Q: What does r²SCAN give for LiBaVO4 (space group P63)?
A: The electronic dielectric permittivity ε_el (r2SCAN meta-GGA) is 3.22.

In the lab, ZnSe (F-43m) shows an electronic permittivity of 5.9.
Q: What does r²SCAN give for zinc(II) selenide (ZnSe) (space group P-3m1)?
A: The electronic dielectric permittivity ε_el (r2SCAN meta-GGA) is 5.95.

Q: What does r²SCAN give for cristobalite-type boron arsenate (space group I-4)?
A: The electronic dielectric permittivity ε_el (r2SCAN meta-GGA) is 2.85.

Q: What does r²SCAN give for Ba2HfZrO6 (space group P4/mmm)?
A: The electronic dielectric permittivity ε_el (r2SCAN meta-GGA) is 4.41.

Task: estimate the r²SCAN result for Mg2GaTaO6 (space group R3).
Answer: electronic dielectric permittivity ε_el (r2SCAN meta-GGA) 3.77

Q: What does r²SCAN give for alpha-mercury(II) iodide?
A: The electronic dielectric permittivity ε_el (r2SCAN meta-GGA) is 5.50.

Q: What does r²SCAN give for layered antiperovskite Na4OI2?
A: The electronic dielectric permittivity ε_el (r2SCAN meta-GGA) is 3.21.

Q: What does r²SCAN give for Ga6Al2S9 (space group P3m1)?
A: The electronic dielectric permittivity ε_el (r2SCAN meta-GGA) is 5.65.